With HSEsol, we obtain for monoclinic MgBi2O4 (C2/m) a calculated Eg^dir of 3.668 eV. With LDA, we obtain for monoclinic Ba2Zn2PAsO (Cm) a calculated Eg^dir of 0.714 eV. Calculations on RbYSe2 (R3m) (on the lattice of KYSe2) with HSE06 yield a calculated Eg^dir of 3.746 eV. Calculations on CsPbInCl6 (P312) (-0.75% biaxial strain in the (0001) plane) with HSE06 yield a calculated Eg^dir of 4.809 eV, an energy relative to the unstrained structure of 0.420 meV/atom and a direction-averaged in-plane stress σip (positive for tension) of -0.210 GPa. With HSE06, we obtain for 27R-SiC a calculated Eg^dir of 4.238 eV. As measured, SiC (3C, F-43m) has a smallest direct gap of 6.0 eV (298 K). Calculations on rhombohedral GaTlF6 (R-3) with TM yield a calculated Eg^dir of 3.193 eV. With MGGAC, we obtain for tetragonal MgZnHg2Te4 (I-42m) a calculated Eg^dir of 1.689 eV. Calculations on I-Cu2WS4 with r²SCAN-L yield a calculated Eg^dir of 1.833 eV. With r²SCAN, we obtain for AuCoO2 (R-3m) a calculated Eg^dir of 1.415 eV. With LDA, we obtain for tetragonal CS2 (P42/mnm) a calculated Eg^dir of 2.915 eV. Calculations on trigonal CsLiZrF6 (P312) (+3% biaxial strain in the (0001) plane) with evGW0@r²SCAN yield a calculated Eg^dir of 11.12 eV. Calculations on orthorhombic Hf2SnSiO8 (Imm2) with GW (G0W0@PBE) yield a calculated Eg^dir of 4.264 eV. With HISS, we obtain for rhombohedral Bi3AsSe6 (R3m) (+1% biaxial strain in the (0001) plane) a calculated Eg^dir of 0.618 eV. Calculations on hexagonal NaCaLuH6 (P-6) (-0.5% biaxial strain in the (0001) plane) with r²SCANh yield a calculated Eg^dir of 4.795 eV. With HISS+SOC, we obtain for Sc2BiSbO8 (Immm) a calculated Eg^dir of 3.479 eV and a harmonic average of the effective mass of holes over crystal directions of 1.527 m_0. Calculations on ilmenite LiNbO3 (+3% shear strain between [1-100] and [11-20]) with LDA yield a calculated Eg^dir of 3.929 eV. When unstrained LiNbO3 (R3c) is measured, the smallest direct gap is 4.12 eV (optical absorption). Calculations on cubic Li3TaO4 (I-43m) with GW (G0W0@r²SCAN) yield a calculated Eg^dir of 6.942 eV and a median photon energy of the optical transitions of 12.07 eV. In experiments on Li3TaO4 (alloy, Fm-3m), the smallest direct gap is 4.95 eV (diffuse reflectance). Calculations on monoclinic RbAgSb2S4 (C2) with r²SCANh+SOC yield a calculated Eg^dir of 1.856 eV. Calculations on Li2BaAsP (I4mm) with AM05 (remark: doubtful: the gap is so narrow that the bands may be crossed or inverted) yield a calculated Eg^dir of 0.339 eV. Calculations on cubic LiYAuAl (F-43m) with MS2 yield a calculated Eg^dir of 1.066 eV. Calculations on monoclinic Ga5NPAs3 (Cm) (at 4 GPa) with HSE06 yield a calculated Eg^dir of 0.853 eV. Calculations on a two-dimensional crystal of trigonal Ga2SeS (P-3m1) (3 layers) with HSE06@PBE yield a calculated Eg^dir of 2.519 eV. Calculations on cubic In4SnSe4 (Pa-3) with r²SCAN+D3(BJ)-ATM yield a calculated Eg^dir of 1.374 eV. Experiment gives In4SnSe4 (Pa-3) a band gap of 1.6 eV (powder, diffuse reflectance UV-visible spectroscopy). With MN12-SX, we obtain for GaAlN2 (Pmmn) (-1% biaxial strain in the (100) plane) a calculated Eg^dir of 4.264 eV.